DFT results

Crystal & Space group & System & Theory & Remark & Result & experiment \\
\hline
orthorhombic Mo2 Ta1 & Fmmm, #69 & - & PBEsol & - & lowest ω_opt(Γ) (< 0 if imaginary) 131.4 1/cm; mean linear expansion coefficient α at 300 K 5.130 10⁻⁶/K; macroscopic Grüneisen parameter at 300 K 1.615; Cp (300 K) 71.70 J/(mol K); entropy at 298.15 K 91.35 J/(mol K) & - \\
rhombohedral Al4C3 & - & under 5 GPa pressure & PET-OMAD-S (machine-learned potential) & - & lowest ω_opt(Γ) (< 0 if imaginary) 155.5 1/cm; mean linear expansion coefficient α at 300 K 4.806 10⁻⁶/K; CTE perpendicular to c at 300 K 4.582 10⁻⁶/K; linear expansion coefficient α_∥c at 300 K 5.255 10⁻⁶/K; macroscopic Grüneisen parameter at 300 K 1.056; Cp (300 K) 115.36 J/(mol K) & Al4C3 (R-3m) at ambient pressure: heat capacity 116.1 J/(mol K) (298.15 K) \\
trigonal Ga1 H1 Si1 Sr1 & P3m1, #156 & - & PET-OMAD-S (machine-learned potential) & - & lowest ω_opt(Γ) (< 0 if imaginary) 128.0 1/cm; mean linear expansion coefficient α at 300 K 17.79 10⁻⁶/K; CTE perpendicular to c at 300 K 6.526 10⁻⁶/K; linear expansion coefficient α_∥c at 300 K 40.33 10⁻⁶/K; macroscopic Grüneisen parameter at 300 K 1.488; Cp (300 K) 77.24 J/(mol K) & - \\
tetragonal Al1 As2 Ga1 & P-4m2, #115 & - & PBEsol & - & lowest ω_opt(Γ) (< 0 if imaginary) 70.98 1/cm; mean linear expansion coefficient α at 300 K 5.055 10⁻⁶/K; macroscopic Grüneisen parameter at 300 K 0.649; Cp (300 K) 90.92 J/(mol K); entropy at 298.15 K 121.52 J/(mol K) & - \\
trigonal Al3 N2 P1 & P3m1, #156 & - & PET-OMAD-S (machine-learned potential) & - & lowest ω_opt(Γ) (< 0 if imaginary) 132.7 1/cm; mean linear expansion coefficient α at 300 K 4.572 10⁻⁶/K; macroscopic Grüneisen parameter at 300 K 0.822; Cp (300 K) 107.64 J/(mol K); entropy at 298.15 K 86.94 J/(mol K) & - \\
stishovite (SiO2) & - & - & PBEsol & - & lowest ω_opt(Γ) (< 0 if imaginary) 216.4 1/cm; mean linear expansion coefficient α at 300 K 4.225 10⁻⁶/K; CTE perpendicular to c at 300 K 5.427 10⁻⁶/K; linear expansion coefficient α_∥c at 300 K 1.821 10⁻⁶/K; macroscopic Grüneisen parameter at 300 K 1.216; Cp (300 K) 42.54 J/(mol K) & linear thermal expansion coefficient 8 10⁻⁶/K (stishovite, along a, 291 to 773 K), linear thermal expansion coefficient 4.1 10⁻⁶/K (stishovite, along c, 298 to 673 K), Grüneisen parameter 1.13 (stishovite, 298 K, ultrasonic pulse), heat capacity 42.3 J/(mol K) (stishovite) \\
cubic Ag2 Cd1 Zr1 & Fm-3m, #225 & - & PBEsol & - & lowest ω_opt(Γ) (< 0 if imaginary) 112.2 1/cm; mean linear expansion coefficient α at 300 K 12.96 10⁻⁶/K; macroscopic Grüneisen parameter at 300 K 2.105; Cp (300 K) 100.32 J/(mol K); entropy at 298.15 K 167.80 J/(mol K) & - \\
TlBiS2 & R-3m & at 6 GPa & PET-OMAD-S (machine-learned potential) & - & lowest ω_opt(Γ) (< 0 if imaginary) 59.00 1/cm; mean linear expansion coefficient α at 300 K 13.10 10⁻⁶/K; macroscopic Grüneisen parameter at 300 K 1.700; Cp (300 K) 97.16 J/(mol K); entropy at 298.15 K 163.84 J/(mol K) & - \\
hexagonal La2O2S & - & under 16 GPa pressure & PET-OMAD-S (machine-learned potential) & - & lowest ω_opt(Γ) (< 0 if imaginary) 110.7 1/cm; mean linear expansion coefficient α at 300 K 6.975 10⁻⁶/K; macroscopic Grüneisen parameter at 300 K 1.391; Cp (300 K) 108.95 J/(mol K); entropy at 298.15 K 125.65 J/(mol K) & La2O2S (hexagonal, P-3m1) at ambient pressure: linear thermal expansion coefficient 6 10⁻⁶/K (single crystal, along c) \\
tetragonal Al1 Cu1 Pt2 & P4/mmm, #123 & - & PBEsol & - & lowest ω_opt(Γ) (< 0 if imaginary) 99.33 1/cm; mean linear expansion coefficient α at 300 K 9.700 10⁻⁶/K; macroscopic Grüneisen parameter at 300 K 2.273; Cp (300 K) 95.84 J/(mol K); entropy at 298.15 K 134.80 J/(mol K) & - \\
AlB2-type MoB2 & - & under 10 GPa pressure & PBEsol & - & lowest ω_opt(Γ) (< 0 if imaginary) 317.4 1/cm; mean linear expansion coefficient α at 300 K 9.359 10⁻⁶/K; macroscopic Grüneisen parameter at 300 K 3.057; Cp (300 K) 51.18 J/(mol K); entropy at 298.15 K 51.72 J/(mol K) & MoB2 (AlB2 type, P6/mmm) at ambient pressure: linear thermal expansion coefficient 7.7 10⁻⁶/K \\
rhombohedral Al1 Ni1 & R-3m, #166 & - & PET-OMAD-S (machine-learned potential) & - & lowest ω_opt(Γ) (< 0 if imaginary) 189.9 1/cm; mean linear expansion coefficient α at 300 K 13.57 10⁻⁶/K; CTE perpendicular to c at 300 K 16.10 10⁻⁶/K; linear expansion coefficient α_∥c at 300 K 8.514 10⁻⁶/K; macroscopic Grüneisen parameter at 300 K 1.819; Cp (300 K) 45.76 J/(mol K) & Al1 Ni1 (B2 (CsCl type), Pm-3m): linear thermal expansion coefficient 15.1 10⁻⁶/K; Al1 Ni1 (Pm-3m): linear thermal expansion coefficient 15 10⁻⁶/K, heat capacity 10.984 cal/(mol K) (298 K) \\
alpha-CuInSe2 & - & - & PBEsol & - & lowest ω_opt(Γ) (< 0 if imaginary) 55.03 1/cm; mean linear expansion coefficient α at 300 K 6.676 10⁻⁶/K; macroscopic Grüneisen parameter at 300 K 0.763; Cp (300 K) 95.96 J/(mol K); entropy at 298.15 K 158.72 J/(mol K) & linear thermal expansion coefficient 6.6 10⁻⁶/K, standard entropy 158.2 J/(mol K) (298.15 K, adiabatic calorimetry) \\
tetragonal Ba1 H1 I1 & P4/nmm, #129 & - & PET-OMAD-S (machine-learned potential) & - & lowest ω_opt(Γ) (< 0 if imaginary) 62.65 1/cm; mean linear expansion coefficient α at 300 K 25.77 10⁻⁶/K; CTE perpendicular to c at 300 K 16.58 10⁻⁶/K; linear expansion coefficient α_∥c at 300 K 44.13 10⁻⁶/K; macroscopic Grüneisen parameter at 300 K 1.651; Cp (300 K) 61.59 J/(mol K) & - \\
tetragonal B2 Nb1 Ta1 & P4/mmm, #123 & - & PBEsol & - & lowest ω_opt(Γ) (< 0 if imaginary) 184.0 1/cm; mean linear expansion coefficient α at 300 K 4.531 10⁻⁶/K; CTE perpendicular to c at 300 K 4.534 10⁻⁶/K; linear expansion coefficient α_∥c at 300 K 4.525 10⁻⁶/K; macroscopic Grüneisen parameter at 300 K 1.404; Cp (300 K) 72.44 J/(mol K) & - \\
chalcopyrite LiGaTe2 & - & - & PBEsol & - & lowest ω_opt(Γ) (< 0 if imaginary) 41.81 1/cm; mean linear expansion coefficient α at 300 K 9.264 10⁻⁶/K; macroscopic Grüneisen parameter at 300 K 0.620; Cp (300 K) 93.48 J/(mol K); entropy at 298.15 K 154.04 J/(mol K) & linear thermal expansion coefficient 9.8 10⁻⁶/K (chalcopyrite, 303 to 563 K, variable-temperature powder XRD) \\
cubic NiP2 & - & - & PBEsol & doubtful: differences from other cells or methods may come from unequal k-meshes, smearings or other settings & lowest ω_opt(Γ) (< 0 if imaginary) 159.6 1/cm; mean linear expansion coefficient α at 300 K 6.927 10⁻⁶/K; macroscopic Grüneisen parameter at 300 K 1.313; Cp (300 K) 62.55 J/(mol K); entropy at 298.15 K 57.18 J/(mol K) & heat capacity 66.96 J/(mol K) (cubic pyrite type, ceramic, 303.64 K, calorimetry with 4He cooling); NiP2 (C2/c): standard entropy 73.3 J/(mol K) (298 K) \\
rhombohedral Cd1 F6 Pd1 & R-3, #148 & - & PET-OMAD-S (machine-learned potential) & - & lowest ω_opt(Γ) (< 0 if imaginary) 114.0 1/cm; mean linear expansion coefficient α at 300 K 11.51 10⁻⁶/K; macroscopic Grüneisen parameter at 300 K 0.352; Cp (300 K) 167.44 J/(mol K); entropy at 298.15 K 211.28 J/(mol K) & - \\
trigonal Be1 Cd1 Te3 Zn1 & P3m1, #156 & - & PET-OMAD-S (machine-learned potential) & - & lowest ω_opt(Γ) (< 0 if imaginary) 31.20 1/cm; mean linear expansion coefficient α at 300 K 6.678 10⁻⁶/K; CTE perpendicular to c at 300 K -0.202 10⁻⁶/K; linear expansion coefficient α_∥c at 300 K 20.44 10⁻⁶/K; macroscopic Grüneisen parameter at 300 K 0.678; Cp (300 K) 140.40 J/(mol K) & - \\
cubic Hf1 Mo2 & Fd-3m, #227 & - & PET-OMAD-S (machine-learned potential) & - & lowest ω_opt(Γ) (< 0 if imaginary) 130.8 1/cm; mean linear expansion coefficient α at 300 K 5.085 10⁻⁶/K; macroscopic Grüneisen parameter at 300 K 1.247; Cp (300 K) 71.31 J/(mol K); entropy at 298.15 K 102.63 J/(mol K) & - \\
rhombohedral Cd1 Mg1 Se2 & R3m, #160 & - & PBEsol & - & lowest ω_opt(Γ) (< 0 if imaginary) 42.38 1/cm; mean linear expansion coefficient α at 300 K 4.505 10⁻⁶/K; macroscopic Grüneisen parameter at 300 K 0.468; Cp (300 K) 94.36 J/(mol K); entropy at 298.15 K 151.28 J/(mol K) & - \\
trigonal Al1 In1 P1 Sb1 & P3m1, #156 & - & PET-OMAD-S (machine-learned potential) & - & lowest ω_opt(Γ) (< 0 if imaginary) 46.37 1/cm; mean linear expansion coefficient α at 300 K 5.019 10⁻⁶/K; CTE perpendicular to c at 300 K 5.990 10⁻⁶/K; linear expansion coefficient α_∥c at 300 K 3.078 10⁻⁶/K; macroscopic Grüneisen parameter at 300 K 0.617; Cp (300 K) 91.00 J/(mol K) & - \\
α-Mg & - & - & PBEsol & - & lowest ω_opt(Γ) (< 0 if imaginary) 130.9 1/cm; mean linear expansion coefficient α at 300 K 22.56 10⁻⁶/K; CTE perpendicular to c at 300 K 23.31 10⁻⁶/K; linear expansion coefficient α_∥c at 300 K 21.07 10⁻⁶/K; macroscopic Grüneisen parameter at 300 K 1.471; Cp (300 K) 24.45 J/(mol K) & linear thermal expansion coefficient 26 10⁻⁶/K (hexagonal), linear thermal expansion coefficient 25 10⁻⁶/K (hcp, in the basal plane, 293 K), linear thermal expansion coefficient 27 10⁻⁶/K (hcp, along c, 288 to 308 K), Grüneisen parameter 1.51 (hexagonal, 298 K), heat capacity 25.3 J/(mol K) (273 to 373 K) \\
CaAl2Si2 & P-3m1 & - & PET-OMAD-S (machine-learned potential) & - & lowest ω_opt(Γ) (< 0 if imaginary) 120.2 1/cm; mean linear expansion coefficient α at 300 K 8.005 10⁻⁶/K; CTE perpendicular to c at 300 K 8.279 10⁻⁶/K; linear expansion coefficient α_∥c at 300 K 7.457 10⁻⁶/K; macroscopic Grüneisen parameter at 300 K 0.767; Cp (300 K) 111.05 J/(mol K) & - \\